{"formula": "rhombohedral Ca2 O6 Pb1 Te1", "sg": "R3, No. 146", "xc": "HSE06", "theoretical least direct gap [eV]": 3.97, "theoretical band gap with spin-orbit coupling [eV]": 3.69, "theoretical least direct gap with spin-orbit coupling [eV]": 3.82}
{"formula": "DyAgPb", "sg": "P63mc", "case": "(10-10) surface, ending in half a plane of Dy over AgPb", "xc": "r²SCAN", "surface energy [J/m2]": 1.26}
{"formula": "tetragonal copper aluminium ditelluride (CuAlTe2)", "sg": "I-42d, No. 122", "xc": "r²SCAN+rVV10", "elastic constant (C11) [GPa]": 82.0, "elastic constant (C12) [GPa]": 46.4, "elastic constant (C13) [GPa]": 47.7, "elastic constant (C33) [GPa]": 81.9, "elastic constant (C44) [GPa]": 36.8, "elastic constant (C66) [GPa]": 36.2}
{"formula": "V5WSi2", "sg": "Pmn21", "xc": "r²SCAN", "density [g/cm³]": 7.83, "energy above competing phases [meV/atom]": 0, "cohesive energy [eV/atom]": 5.56, "states at Fermi level [per eV per atom]": 1.26}
{"formula": "triclinic C12H26Cl2N6O12Pd", "sg": "P-1, No. 2", "xc": "r²SCAN+rVV10", "electrons per atom (filled shells, N 2p)": 3.0, "band centre from the valence band top (filled shells, N 2p) [eV]": -6.29, "electrons per atom (filled shells, H 1s)": 0.6, "band centre from the valence band top (filled shells, H 1s) [eV]": -5.47, "electrons per atom (filled shells, Pd 4d)": 8.8, "band centre from the valence band top (filled shells, Pd 4d) [eV]": -1.35}
{"formula": "pyrochlore Mn2Sc2O7", "xc": "r²SCAN+U", "quadrupole coupling size (Sc) [MHz]": 26.0, "highest NQR line (Sc) [MHz]": 5.58}
{"formula": "hexagonal Al6 Ge2 Ir1", "sg": "P-62m, No. 189", "xc": "r²SCAN", "absorption of a small sphere in water (400 to 700 nm) [μm²/μm³]": 7.0, "absorption of a small sphere in water (700 to 1350 nm) [μm²/μm³]": 4.0}
{"formula": "monoclinic Ag1 F4 In1", "sg": "P2_1/c, No. 14", "xc": "r²SCAN", "elastic constant (C44) [GPa]": 38.1, "elastic constant (C55) [GPa]": 12.5, "elastic constant (C66) [GPa]": 28.2, "elastic constant (C15) [GPa]": 9.9, "elastic constant (C25) [GPa]": 7.9, "elastic constant (C35) [GPa]": 16.6}
{"formula": "a-Si–C–H (26 at.% Si, 45 at.% C and 29 at.% H, 1.862 g/cm3)", "xc": "r²SCAN with HSE06's shift", "remark": "a learned potential made the glass; this method failed a lab check: refractive index", "refractive index at 633 nm": 2.212}
{"formula": "Ga0.208Al1.792O3", "sg": "C2/m, No. 12", "case": "disordered solid solution", "xc": "HSE06", "theoretical band gap [eV]": 6.19}
{"formula": "Hf2ZrNiIr2Al3", "sg": "Amm2", "xc": "r²SCAN", "quadrupole coupling size (Zr) [MHz]": 29.0, "highest NQR line (Zr) [MHz]": 8.58, "field gradient Vzz (Ni) [×10²¹ V/m²]": 2.81, "field gradient's asymmetry (Ni)": 0.19, "quadrupole coupling size (Ni) [MHz]": 11.0, "highest NQR line (Ni) [MHz]": 5.54}
{"formula": "perovskite calcium metastannate", "xc": "HSE06+D3", "bulk modulus [GPa]": 177, "expt.": "bulk modulus 166 GPa (powder, ultrasonic interferometry)"}
{"formula": "Pt2Si", "sg": "P-62m", "xc": "r²SCAN", "permittivity at 633 nm (ε1)": 15, "permittivity at 633 nm (ε2)": 29}
{"formula": "cubic La4 Po1 Te3", "sg": "Pm-3m, No. 221", "case": "V_La^0 center (next to 2 Po and 4 Te), 32-atom supercell, referenced to the pure elements", "xc": "PET-MAD-S 1.6 (machine-learned potential)", "defect formation energy [eV]": 0.93}
{"formula": "InAl4BAs6", "sg": "P3m1", "xc": "PBEsol", "theoretical band gap [eV]": 0.00}
{"formula": "monoclinic Cl6 Fe2 Na1 Rb1", "sg": "C2/c, No. 15", "xc": "r²SCAN+U+rVV10", "quadrupole coupling size (Na) [MHz]": 0.515, "highest NQR line (Na) [MHz]": 0.281, "field gradient Vzz (Fe) [×10²¹ V/m²]": 16.4, "field gradient's asymmetry (Fe)": 0.24}
{"formula": "tetragonal C4 Si3 Ti1", "sg": "P-4m2, No. 115", "xc": "AK13", "mean electronic relative permittivity": 8.501, "long-wavelength refractive index (mean over directions)": 2.916}
{"formula": "tetragonal K2 O12 P4 Pb1", "sg": "I-4, No. 82", "case": "hole carriers", "xc": "r²SCAN with spin–orbit coupling", "Seebeck coefficient at 300 K (doping 1e+18 per cm³) [μV/K]": 562, "Seebeck coefficient at 300 K (doping 1e+19 per cm³) [μV/K]": 365, "Seebeck coefficient at 300 K (doping 1e+20 per cm³) [μV/K]": 181, "Seebeck coefficient at 300 K (doping 1e+21 per cm³) [μV/K]": 64}
{"formula": "α-bismuth orthotantalate", "case": "H_i center", "xc": "HSE06", "transition level above valence band (+1/-1) [eV]": 3.64, "transition level below conduction band (+1/-1) [eV]": 0.81}
{"formula": "cubic Ba4 Bi3 O12 Y1", "sg": "Im-3m, No. 229", "xc": "r²SCAN", "mean Bader basin volume (Ba) [Å³]": 24.3, "mean Bader basin volume (Y) [Å³]": 11.7, "mean Bader basin volume (Bi) [Å³]": 13.4, "mean Bader basin volume (O) [Å³]": 14.8}
{"formula": "BiN2F5", "sg": "Immm", "xc": "G0W0+BSE", "binding energy of the lowest direct exciton [eV]": 3.549, "energy of the lowest bright exciton [eV]": 4.176, "refractive index at 589 nm with excitons": 1.458}
{"formula": "rhombohedral Al5 N2 P3", "sg": "R3m, No. 160", "case": "keeping the Al5N2As3 lattice", "xc": "r²SCAN", "lowest optical phonon at the zone centre (negative if imaginary) [cm⁻¹]": 85.21}
{"formula": "tetragonal Cr1 Fe1 Ni6", "sg": "P4/mmm, No. 123", "xc": "r²SCAN", "energy of formation [eV/atom]": -0.05}
{"formula": "trigonal Ge1 Ru5", "sg": "P-3m1, No. 164", "xc": "PET-OMat-S (machine-learned potential)", "energy of formation [eV/atom]": 0.24}
{"formula": "monoclinic Al3 As3 Ga3 P1 Sb2", "sg": "Cm, No. 8", "case": "+3% [100] uniaxial strain, lateral dimensions fixed", "xc": "optB88-vdW", "mean electron mass [m_e]": 0.07}
{"formula": "NpP2IO8", "sg": "P-1", "xc": "r²SCAN", "volume [Å³/atom]": 19.5}
{"formula": "hexagonal Cu6 Rh1 Zn1", "sg": "P-6m2, No. 187", "xc": "r²SCAN", "reflectance (450 nm) [%]": 61, "reflectance (550 nm) [%]": 67, "reflectance (633 nm) [%]": 69, "reflectance (650 nm) [%]": 70}
{"formula": "NbRuIrCo", "sg": "Pmmm", "xc": "PBEsol", "remark": "without LO-TO splitting", "top optical phonon [cm-1]": 214}
{"formula": "KMgF3 (100) (Pm-3m) on a CoAsS (010) (Pca2_1) substrate", "xc": "r²SCAN+rVV10", "work of separation [J/m²]": 0.496, "shortest distance across [Å]": 2.72, "interface dipole [eV]": 0.544}
{"formula": "C16H13IN2O", "sg": "P-1", "xc": "r²SCAN+rVV10", "field gradient Vzz (O) [×10²¹ V/m²]": 16.1, "field gradient's asymmetry (O)": 0.82, "quadrupole coupling size (O) [MHz]": 9.99, "highest NQR line (O) [MHz]": 2.72, "field gradient Vzz (I) [×10²¹ V/m²]": 107, "field gradient's asymmetry (I)": 0.06}
{"formula": "Ta6Te", "sg": "C2/c", "xc": "PBEsol", "bulk modulus [GPa]": 154}
{"formula": "1L-MoTe2 supported on In (001)", "xc": "r²SCAN+rVV10", "unrelaxed work of separation [J/m²]": 0.424, "spacing [Å]": 3.374, "work function of the contact [eV]": 4.030, "change of vacuum level on adding the sheet [eV]": 0.142}